Simulation summary

When CaSnN2 (Pca21) is calculated with DFT-HSE06, the theoretical smallest direct band-gap energy E_g,dir is 2.14 eV. When CaSnN2 (R-3m) is measured, the band gap is 2.3 eV (UV-vis diffuse reflectance).
We ran DFT-HSE06 on lead manganese indium iodide (PbMnIn2I6) (R3) and found that its theoretical smallest direct band-gap energy E_g,dir is 2.78 eV and its theoretical band gap with SOC is 2.26 eV.
We ran r²SCAN+rVV10 on titanium cobalt zinc antimonide (TiCoZnSb2) (R3m) and found that its heat of formation is -0.2 eV/atom.
When barium iridium copper antimonide (Ba2Ir3CuSb4) (P-4m2) is calculated with DFT-r2SCAN, the real part of the dielectric function at 633 nm is -2.3 and the Im(ε) at 633 nm is 10.
When lanthanum aluminum oxide (La4Al2O9) (P21/c) is calculated with DFT-r2SCAN, the vibrational free energy at 50 K is 63 meV/atom, the vibrational free energy at 100 K is 61 meV/atom, the vibrational free energy at 200 K is 50 meV/atom, the vibrational free energy at 298 K is 32 meV/atom, the vibrational free energy at 600 K is -62 meV/atom and the vibrational free energy at 1000 K is -241 meV/atom.
We ran r²SCAN+rVV10 with HSE06 band edges on a cubic AlAs(110)/tetragonal BaTiO3(110) stack, lattice match 3 and found that its valence band lineup (AlAs measured from BaTiO3) is 2.99 eV and its conduction band lineup (AlAs measured from BaTiO3) is 1.68 eV.
When Li4MoBr6F (F-43m) is calculated with r²SCAN+U+rVV10 shifted to the HSE06 gap, the n(0) is 1.81, the optical dielectric constant is 3.28, the n(589 nm) is 1.86, the Abbe value is 20, the photon energy hν at the 1 per micron onset of direct absorption is 3.72 eV and the theoretical absorption onset relative to the band gap is 0.53 eV.
We ran DFT-HSE06 on chalcopyrite copper aluminum disulfide (temperature: 300) and found that its lattice thermal conductivity along the most conductive direction at 300 K from the Boltzmann transport equation with HSE06 is 6.14 W m⁻¹ K⁻¹, its average isotopically pure lattice thermal conductivity at 300 K (BTE, HSE06) is 6.08 W m⁻¹ K⁻¹, its 4ph share of the total scattering rate of heat-carrying phonons at 300 K (HSE06 phonon BTE) is 15.0 %, its phonon mean free path at which the normalized cumulative κ_L reaches 0.5 (BTE with HSE06, T = 300 K) is 196.3 nm, its phonon thermal conductivity along a at 300 K from the BTE with HSE06 force constants is 6.03 W m⁻¹ K⁻¹ and its HSE06 phonon thermal conductivity in the b direction at 300 K from Boltzmann transport theory is 6.03 W m⁻¹ K⁻¹.
When V3PO7 (R3m) (↑↑ spin arrangement) is calculated with DFT-HSE06, the largest atomic spin magnetic moment is 1.905 μB.
We ran DFT-r2SCAN on ordered In0.8Ga0.2N (R-3m) (remark: doubtful) and found that its m_h* (harmonic average over directions) is 0.617 m0.
When CaSeO4 (I41/amd) is calculated with DFT-r2SCAN, the Se–O nearest-neighbor distance is 1.64 angstrom and the Ca–O nearest-neighbor distance is 2.39 angstrom.
We ran r²SCAN+rVV10 on K7PaP4 (Pmn21) and found that its E_hull is 0.0 meV/atom, its cohesive energy (E_coh) is 2.91 eV/atom, its theoretical density is 2.75 g/cm3 and its ΔE_f with SOC is -0.626 eV/atom.
When sodium aluminum phosphide (Na3AlP2) (Ibam) is calculated with Boltzmann equation in the hybrid HSE06, the off-diagonal share of the lattice thermal conductivity at 300 K in an HSE06 BTE calculation is 25.57 %, the κ_L,max/κ_L,min at 300 K (HSE06, BTE) is 1.58, the phonon thermal conductivity κ_ph in the direction where it is lowest, from the Boltzmann equation with HSE06 at 300 K is 1.11 W m⁻¹ K⁻¹, the average fractional linewidth Γ/ω at T = 300 K from the HSE06 phonon BTE is 6.48 % and the average lattice thermal conductivity at 300 K (HSE06) is 1.37 W m⁻¹ K⁻¹.
When the Hg0.3125Mg0.6875Se/InAs0.625P0.375 heterojunction (substrate: InP(110)) is calculated with HSE06 + SOC, the valence band lineup (Hg0.3125Mg0.6875Se measured from InAs0.625P0.375) is -0.999 eV, the theoretical band gap of Hg0.3125Mg0.6875Se is 1.898 eV and the theoretical band gap of InAs0.625P0.375 is 0.726 eV.
We ran DFT-r2SCAN on intermetallic LaPd2Zn2 (I4/mmm) and found that its ρλ along the worst axis is 17.6 ×10⁻¹⁶ Ω m².
When intermetallic V4Fe4Co (I4/mmm) is calculated with DFT-r2SCAN (remark: doubtful), the magnetic moment per atom is 0.3 Bohr magnetons per atom.
When the (010) surface of Zr2Pt2Ga (C2/c) (8.4 Å film) is calculated with DFT-HSE06, the theoretical energy gap is 0.0 eV.
We ran PET-OMAD-S (machine-learned potential) on magnesium niobium carbide (MgNb2C) (Cm) and found that its average volume per atom is 16 Å³ per atom.
We ran DFT-HSE06 on Sr2GeSi2 (C2/m) and found that its theoretical energy gap is 0.0 eV.
When Mg on La's site in La4Bi2S9 (Pnma) (site 4c at 0.32 0.25 0.27) is calculated with r²SCAN+rVV10 with HSE06 band edges, the (+/-) level relative to the valence band maximum is 0.36 eV and the (+/-) level's depth below the conduction band minimum is 1.34 eV.
We ran DFT-r2SCAN on a (010)-oriented surface of fluor-topaz (Al2SiO4F2) (F-terminated, with AlO beneath, from the bulk band edges) and found that its VBM depth below vacuum is 10.0 eV.
When Y3ScC2 (C2/m) is calculated with r²SCAN+rVV10, the elastic tensor component C11 is 89.6 GPa, the elastic tensor component C12 is 39.8 GPa, the elastic tensor component C13 is 61.1 GPa, the elastic tensor component C22 is 168 GPa, the elastic tensor component C23 is 30.4 GPa and the elastic tensor component C33 is 110 GPa.
We ran DFT-r2SCAN on intermetallic La3Ni7Ag2 (R-3m) and found that its ε″ (interband, 0.5 eV) is 64, its ε″ (interband, 0.75 eV) is 52, its ε″ (interband, 1 eV) is 48, its ε″ (interband, 1.25 eV) is 41, its ε″ (interband, 1.5 eV) is 31 and its ε″ (interband, 2 eV) is 21.
We ran DFT-r2SCAN on Sr2IrC (I-42d) and found that its cohesive energy (E_coh) is 4.84 eV/atom, its theoretical density is 5.57 g/cm3 and its ΔE_f with SOC is -0.253 eV/atom.
We ran r²SCAN+rVV10 on YAsOSe2 (P4/nmm) and found that its exfoliation energy normalised by in-plane area is 30.1 meV/Å², its layer exfoliation energy (ΔE_exf) is 44 meV/atom, its monolayer E_vac − E_VBM is 5.34 eV, its χ (monolayer) is 5.27 eV and its single-layer thickness (outermost atoms, center to center) is 11.01 angstrom.
When HfO2–SrO glass (75 mol% HfO2, 25 mol% SrO) is calculated with r²SCAN+rVV10 (remark: a learned potential made the glass), the vibrational specific heat (harmonic, T = 500 K) is 0.337 J g⁻¹ K⁻¹ and the vibrational specific heat (harmonic, T = 600 K) is 0.347 J g⁻¹ K⁻¹.
When intermetallic KCuZn12 (Fm-3c) is calculated with DFT-r2SCAN, the average volume per atom is 16 Å³ per atom.
When MgZrZn11 (C2/m) is calculated with DFT-r2SCAN, the Zr 4d projected DOS at the Fermi level (states/eV per Zr atom) is 1.26 and the Zn 3d projected DOS at the Fermi level (states/eV per Zn atom) is 0.006.
When BeHgZn3S3Te2 (Cm) is calculated with DFT-PBEsol (remark: doubtful), the average high-frequency dielectric constant is 8.346 and the isotropically averaged refractive index n(λ → ∞) is 2.889.
We ran DFT-r2SCAN on Nb2MoSe (P4/nmm) and found that its electrical resistivity of a square nanowire 8 nm wide at 300 K (r2SCAN) is 80.1 micro-ohm cm.
When barium calcium vanadium oxide (BaCaV2O7) (C2) is calculated with DFT-PBEsol, the static relative permittivity is 11.
When hafnium molybdenum oxide (HfMoO5) (Pm) is calculated with DFT (LDA), the average volume per atom is 12 Å³ per atom.